VP3O9 (P212121) | r²SCAN+U shifted to the HSE06 gap | refractive index at 589 nm (along a): 1.67 | refractive index at 589 nm (along b): 1.69 | refractive index at 589 nm (along c): 1.66
cubic ClSeY (F-43m) | vdW-DF-C09 (remark: doubtful) | hole mass (harmonic mean over directions): 0.676 m_e
monoclinic ClNO (P21/c) | r²SCAN+rVV10 | distance to the next valence band: 0.00 eV
rhombohedral CoIrPt2 (R3m) | DFT-r2SCAN | log moment slope with log volume: 1.17 | hydrostatic bulk modulus: 267 GPa
orthorhombic AgB3O5 (Pna21) | DFT-HSE06 | electronic permittivity: 3.12 | refractive index: 1.77 | birefringence: 0.068 | reflectance below the gap: 0.077 | electronic polarisability: 8.24 Å³ per formula unit
triclinic GeO5SnSr (P-1), gap: G0W0 | derived from HSE06, and from the Bethe-Salpeter equation (on r²SCAN's bands, from G0W0's gap), with any spin-orbit correction | photon energy of the first bright exciton, with its try's spin-orbit shift: 5.20 eV
Cs2Au2Hg (C2/c) | r²SCAN shifted to the HSE06 gap+SOC | calculated onset above band gap: 0.50 eV | onset of direct absorption at 10 per μm: 0.99 eV | direct absorption at 589 nm: 46 per μm | efficiency of an ideal solar cell 0.5 μm thick by direct absorption: 0.2 %
D024 ZrPd3 (P63/mmc) | SCAN | lattice constant a: 5.627 Å | lattice constant c: 9.241 Å; vs experiment: a = 5.612, c = 9.235 Å (diffraction)
cubic GePtZr (F-43m) | DFT-HSE06 | calculated smallest direct gap: 2.471 eV
orthorhombic GaInS2Se (Cmc21) | MACE-MPA-0+D3(BJ) (machine-learned potential) | volume: 23.0 Å³/atom
monoclinic ordered AgBSe0.5S1.5 (C2), N substitutional on S (N_S), 2b site (0, 0.3, 0.5) | r²SCAN with HSE06 band edges | transition level above valence band (0/-1): 0.07 eV | transition level below conduction band (0/-1): 2.67 eV
tetragonal BaP4Pd2 (I4/mmm), holes | HSE06+SOC | Seebeck coefficient at 300 K (doping 1e+18 per cm³): 24 μV/K | Seebeck coefficient at 300 K (doping 1e+19 per cm³): 24 μV/K | Seebeck coefficient at 300 K (doping 1e+20 per cm³): 24 μV/K | Seebeck coefficient at 300 K (doping 1e+21 per cm³): 18 μV/K
Chevrel-phase Mo6S8Sm | DFT-r2SCAN | bulk modulus: 94 GPa
monoclinic BaCo2O7Sn2 (C2/m), absolute temperature 300 K | r²SCAN+U | lattice thermal conductivity: 3.7 W/(m K) | isotopically pure lattice thermal conductivity: 3.7 W/(m K) | lattice thermal conductivity in 100 nm grains: 2.8 W/(m K) | lattice thermal diffusivity: 1.4 mm²/s | isochoric heat capacity: 2.71 MJ/(m³ K) | heat capacity weighted anharmonic linewidth percent of frequency: 4.6
Zr4CN (Cmmm), +2% biaxial strain in the (010) plane, other dimensions held | PET-OMAD-S (machine-learned potential) | lowest optical phonon at the zone centre (negative if imaginary): 53.60 cm⁻¹
Ti3GaC2 (P63/mmc) | DFT-r2SCAN | field gradient Vzz (Ga): -15.3 ×10²¹ V/m² | field gradient's asymmetry (Ga): 0.00 | quadrupole coupling size (Ga): 63.3 MHz | highest NQR line (Ga): 31.7 MHz | field gradient Vzz (C): 0.43 ×10²¹ V/m² | field gradient's asymmetry (C): 0.00
trigonal F6KRhSr (P312) | DFT (LDA) | energy of formation: -2.80 eV/atom
rhombohedral CoGaZn3(21-31) surface (R-3m), spin-paired calculation | DFT-r2SCAN | surface energy: 1.27 J/m2
rhombohedral H2SeZr (R3m) | DFT-HSE06 | calculated least direct gap: 1.10 eV | calculated band gap with spin-orbit coupling: 0.87 eV
orthorhombic AgGeSrZn2 (Imm2) | DFT-r2SCAN | volume: 20.7 Å³/atom
cubic Cu6Se8SnW (F-43m), Gd substitutional on Cu (Gd_Cu), growth conditions most conducive to defect formation | r²SCAN with HSE06 band edges (remark: further charges may be stable) | formation energy with Fermi level in mid gap: 1.87 eV
tetragonal CuSn2Zr (P4/nmm) | DFT-r2SCAN | rms displacement along one axis at 0 K (Zr): 0.038 Å | rms displacement along one axis at 0 K (Cu): 0.051 Å | rms displacement along one axis at 0 K (Sn): 0.038 Å
hexagonal AuSbSr (P-6m2) | r²SCAN+rVV10 | interband ε2 (0.5 eV): 12 | interband ε2 (0.75 eV): 12 | interband ε2 (1 eV): 7.8 | interband ε2 (1.25 eV): 3.1 | interband ε2 (1.5 eV): 4.2 | interband ε2 (2 eV): 17
Fd-3m LaRu2(111) on top of I41/amd SrCu2O2(100) | r²SCAN+rVV10 (remark: this method failed a lab check: work of separation) | work of separation: 2.22 J/m²
monoclinic C4H2Cl2N4O2 (C2/c), F substitutional on O (F_O), 8f site, fractional coordinates 0.02, 0.16, 0.08 | r²SCAN+rVV10 with HSE06 band edges | zero phonon line (hole capture at charge -1): 2.18 eV | relaxation energy (hole capture at charge -1): 0.76 eV | mean phonon energy (hole capture at charge -1): 80 meV | classical barrier to nonradiative capture (hole capture at charge -1): 0.67 eV | emission peak if radiative (hole capture at charge -1): 1.43 eV | emission width at 300 K (hole capture at charge -1): 0.61 eV
Sr4PbSe5 (I4/m) | r²SCAN+rVV10 | volume: 30.2 Å³/atom
hexagonal CdI (P63/mmc) | r²SCAN+rVV10 | net moment: 0.00 μB/atom
rhombohedral B2PSb (R3m) | DFT-r2SCAN (remark: without LO-TO splitting) | top optical phonon: 763 cm-1
trigonal Mn4TiW (P-3m1) | DFT-HSE06 | calculated band gap: 0.00 eV
tetragonal CuF5Rb (P4/mmm) | DFT-r2SCAN | energy of formation: -1.88 eV/atom
monoclinic La3S4Y (C2/m) | DFT-r2SCAN (remark: metallic, and in good metals electrons carry most of the heat) | bulk over shear modulus: 2.04 | longitudinal sound speed: 5.16 km/s | transverse sound speed: 2.81 km/s | mean sound speed: 3.13 km/s | Debye temperature: 322 K | minimum lattice thermal conductivity: 0.71 W/(m K)
orthorhombic BrEuI (Pnma), absolute temperature 300 K | r²SCAN+rVV10 | lattice thermal conductivity (a): 0.87 W/(m K) | lattice thermal conductivity (b): 0.83 W/(m K) | lattice thermal conductivity (c): 0.79 W/(m K)